First-principles data

r2SCAN gives the (120) facet of Al$_{2}$PbO$_{4}$ in Ama2 (terminated by a half-occupied layer of O, with O and Al beneath, from the bulk band edges) a surface ionization energy of 6.96 eV.

WC gives Co3Ga in Pm-3m (+2% biaxial strain in the (001) plane) a magnetic moment of 0.98 μB/atom.

r2SCAN+rVV10 predicts that Bi$_{4}$Zr in I-42m has a volume of 30.1 Å³/atom.

LDA predicts that NiAg$_{4}$ in C2/m (remark: doubtful) has a magnetic moment of 0.00 μB/atom.

PBE+D3 gives orthorhombic BeSiN$_{2}$ in Pna2$_{1}$ a theoretical least direct gap of 5.28 eV.

r2SCAN gives RhIr in R-3m a shear modulus of 202 GPa and a Young's modulus of 505 GPa.

r2SCAN predicts that MgAg$_{2}$CaF$_{6}$ in P2$_{1}$/c has an energy above hull of 37 meV/atom, a cohesive energy of 4.34 eV/atom and a density of 4.87 g/cm³.

PET-OMAD-S (machine-learned potential) gives Sn$_{3}$NiBa in I4mm a lowest optical phonon at the zone centre (negative if imaginary) of 72.92 cm⁻¹.

PBE0 gives Ca$_{4}$GdO$_{10}$B$_{3}$ in Cm a static dielectric constant of 10.5. In the lab, it shows a static permittivity of 10.4 (along c, free permittivity ε33).

r2SCAN+U predicts that V$_{3}$Mn$_{2}$Ca$_{3}$O$_{12}$ in Ia-3d has a field gradient Vzz (O) of 2.76 ×10²¹ V/m², a field gradient's asymmetry (O) of 0.37, a quadrupole coupling size (O) of 1.71 MHz and a highest NQR line (O) of 0.499 MHz.

r2SCAN predicts that Zn$_{3}$Pd$_{4}$Ti in I4/mmm has a reflectance (450 nm) of 62 %, a reflectance (550 nm) of 61 %, a reflectance (633 nm) of 58 % and a reflectance (650 nm) of 57 %.

PET-OMAD-S (machine-learned potential) gives InGa3AlAs5 in R3m a lowest optical phonon at the zone centre (negative if imaginary) of 35.65 cm⁻¹, a mean lattice thermal conductivity at 300 K of 14.81 W/(m K), a lattice thermal conductivity across the c axis at 300 K of 17.64 W/(m K), a lattice thermal conductivity along the c axis at 300 K of 9.150 W/(m K) and a mean lattice thermal conductivity at 300 K with a single isotope of each element of 14.93 W/(m K).

HSE06 predicts that OsRbCsO$_{4}$ in I-4 has a formation energy of -1.28 eV/atom.

r2SCAN+SOC gives Y$_{2}$Ba$_{2}$O$_{5}$ in C2/m a volume of 17.4 Å³/atom.

r2SCAN+rVV10 gives C6H18I6N2Pb in P21/c an electrons per atom (filled shells, Pb 6p) of 1.6, a band centre from the valence band top (filled shells, Pb 6p) of -3.19 eV, an electrons per atom (filled shells, C 2p) of 3.0, a band centre from the valence band top (filled shells, C 2p) of -5.51 eV, an electrons per atom (filled shells, I 5p) of 5.3 and a band centre from the valence band top (filled shells, I 5p) of -1.30 eV.

r2SCAN gives LaAu6Zn6 in Immm an electrons per atom (filled shells, La 5d) of 2.7, a band centre from the Fermi level (filled shells, La 5d) of -3.16 eV, an electrons per atom (filled shells, La 4f) of 0.2, a band centre from the Fermi level (filled shells, La 4f) of -2.63 eV, an electrons per atom (filled shells, Au 5d) of 9.7 and a band centre from the Fermi level (filled shells, Au 5d) of -4.84 eV.